First-principles data

FeGa5Sc3 in Amm2, no. 38
functional: r2SCAN
per-atom electron population of the occupied Ga(4p) states: 2.4
mean energy of the filled gallium 4p states measured from the Fermi level: -3.14 eV

LuMnO3 in P63cm
functional: SCAN
bulk modulus: 187 GPa

NiIr2O6 in P321
functional: r²SCAN+U
per-atom electron population of the occupied Ni(3d) states: 8.1
mean energy of the filled nickel 3d states measured from the Fermi level: -3.57 eV
per-atom electron population of the occupied Ir(5d) states: 6.5
mean energy of the filled iridium 5d states measured from the Fermi level: -4.18 eV
per-atom electron population of the occupied O(2p) states: 4.9
mean energy of the filled oxygen 2p states measured from the Fermi level: -4.66 eV

GeNiO4Zn in P4_122, no. 91
functional: r²SCAN+U
bulk-to-shear modulus ratio: 2.33
longitudinal elastic wave velocity (vl): 7.08 km/s
transverse sound velocity: 3.70 km/s
mean sound speed: 4.14 km/s
characteristic Debye temperature Θ: 568 K
minimum lattice thermal conductivity: 1.7 W/mK

Ba2BiO6Sc in Fm-3m, no. 225
functional: r2SCAN
calculated smallest direct gap: 2.42 eV
calculated band gap with SOC: 2.41 eV

TlIn3As2P2 in Cmm2
functional: r2SCAN
total magnetic moment per atom: 0.0 μ_B/atom

CrO9Sb2Sr3 in P-3m1, no. 164
functional: r²SCAN+U
saturation magnetization: 0.21 T
spin polarisation at the Fermi level: 24 %

Ni in P6_3/mmc, no. 194
functional: r2SCAN
bare intraband plasma frequency ħω_p: 6.79 eV
lowest principal unscreened plasma frequency: 6.24 eV
plasmonic figure of merit −ε′/ε″ at 633 nm: 0.62
absorptance averaged over the solar spectrum in the opaque limit: 26 %
light transmittance τv of a 10 nm layer: 18 %
spectral extent of optical hyperbolicity: 0.00 eV
expt.: Ni (Fm-3m): plasma energy = 4.88 eV (Drude fit by eye to infrared optical constants)

F8K2NaSn in P2/m, no. 10
functional: r2SCAN
E_hull: 63 meV atom⁻¹
cohesive energy: 3.77 eV per atom
density: 3.03 g/cm³
energy of formation including the spin-orbit interaction: -2.679 eV per atom

Ba4BiGa in C2/c, no. 15
functional: r2SCAN
absolute local spin moment on Ga including SOC: 0.14 μB
net spin magnetisation including spin-orbit coupling: 0.85 μB per formula unit

YNiIn in P-62m
functional: r2SCAN
nearest-neighbour Ni–In distance: 2.66 angstrom
nearest-neighbour Y–Ni distance: 2.93 angstrom

HfZrRu2N4 in P2/m
functional: LDA
remark: doubtful: the gap is so narrow that the bands may be inverted
electron effective mass: 0.20 m0

hafnon (HfO4Si), Y–F defect pair (Y_Hf–F_O)
functional: HSE06
transition level ε(+1/0) measured from the VBM: 0.01 eV
transition level ε(+1/0) measured down from the CBM: 7.23 eV

AlCaGaLaSi2 in C2/m, no. 12
functional: AM05
DOS within ~0.4 eV of EF: 0.434 states/eV per atom

germanium replacing silicon at the interface between ScSi(010) and Si(001), incorporated dose: 1.69x10^14 at/cm2
functional: HSE06
remark: an idealized interface; the same calculation in r2SCAN failed its lab check
ΔE_seg (bulk Si → interface): -0.14 eV
interfacial segregation energy relative to bulk ScSi: -0.08 eV
transfer energy from bulk Si to bulk ScSi: -0.06 eV

largely disordered AuLa deposited on amorphous HfSiO4
functional: r2SCAN
remark: a learned potential made the glass
work function Φ of the detached electrode: 2.579 eV
unrelaxed work of adhesion: 2.806 J m-2

NaInSn2 in P212121, pair: In Sn
functional: PET-MAD, in a cluster expansion on structures that the potential relaxed and DFT didn't
disordering temperature T_dis (MLIP-CE): 370 K
temperature at which the structure becomes fully disordered in a cluster expansion trained on machine-learning potential energies: 840 K
proportion of antisites at 1000 K predicted by a cluster expansion of machine learning interatomic potential energies: 62.4 %
energy of ordering from the cluster expansion of a machine-learned force field: 31 meV atom⁻¹

GaP, vacancy–O defect pair (v_Ga–O_P)
functional: r2SCAN
remark: v_Ga can rearrange into a lower defect
binding energy of the complex ((O_P-v_Ga)^× from O_P^• + v_Ga′, energy cost of separating the pair): 1.81 eV
binding energy of the complex ((O_P-v_Ga)′ from O_P^• + v_Ga′′, energy cost of separating the pair): 2.08 eV
binding energy of the complex ((O_P-v_Ga)′′ from O_P^• + v_Ga′′′, energy cost of separating the pair): 2.35 eV

half-Heusler RhSbZr, Zr vacancy defect
functional: r²SCAN with HSE06 band edges
E_ZPL (hole capture, initial charge -4): 0.79 eV
relaxation energy for hole capture in charge state -4: 0.12 eV
mean phonon energy ħω for hole capture at q = -4: 17 meV
emission peak energy for radiative hole capture in charge state -4: 0.67 eV

La2SnY in P4/mmm, no. 123
functional: rMS-RPBEl
remark: doubtful: it includes the strain energy of another functional's geometry
E_f: -0.5 eV per atom

Al2C2TaTi3 in P3m1, no. 156
functional: LDA
DOS within ~0.2 eV of EF: 0.375 states/eV per atom

HfNa2Sc2Se6 in C2/m, no. 12
functional: r²SCAN+rVV10
V/N: 24 Å3/atom

Ba5Sb4 in Cmce, no. 64, T/K = 300
functional: r²SCAN+rVV10
Λ_median of heat-carrying phonons: 16 nm
κ-weighted median phonon speed: 1.6 km/s
median relaxation time of heat-carrying phonons: 9.5 ps

In4Sn in C2/m, no. 12
functional: r2SCAN
density of states at the Fermi level: 0.44 per eV per atom

At6Li2U in P-31m, no. 162
functional: r²SCAN+rVV10
me* (DOS): 9.4 m0
effective DOS Nc (T = 300 K): 7.2e+20 per cm³
gap to the next-higher conduction band in the same spin channel: 0.00 eV
effective hole mass: 4.5 m0
DOS effective mass m*_DOS (holes): 4.2 m0
effective density of states in the valence band at 300 K: 2.2e+20 per cm³

AlCo4Y in F-43m, no. 216
functional: r2SCAN
average Bader charge of Y: 1.51 e
average Bader charge of Co: -0.55 e
average Bader charge of Al: 0.70 e

cubic CaCl3Cs
functional: r²SCAN+rVV10
nearest-neighbour Ca–Cl distance: 2.68 angstrom
nearest-neighbour Cs–Cl distance: 3.79 angstrom

B10RhY2 in Pbam, no. 55
functional: r2SCAN
ε2 at 3 eV excluding the intraband (Drude) term: 11
ε2 at 5 eV excluding the intraband (Drude) term: 8.8

Co7Pd in P-6m2, no. 187, biaxially strained by +0.5% in the (10-10) plane
functional: PBEsol
total magnetic moment per atom: 1.5 μ_B/atom

alpha-Al2O3 in R-3c, no. 167, vacancy–N defect pair (v_Al–N_O)
functional: r2SCAN
remark: N_O–v_Al can rearrange into a lower defect
metastable transition level ε(−1/−2) measured from the VBM: 2.13 eV
metastable transition level ε(−2/−3) measured from the VBM: 2.18 eV

CSe2 in Pa-3, no. 205
functional: LDA
lowest zone-centre optic mode frequency (negative when imaginary): 26.16 cm⁻¹

BaLa2FeS5 in I4/mcm
functional: r²SCAN+U and PBEsol+U
static dielectric constant ε0: 60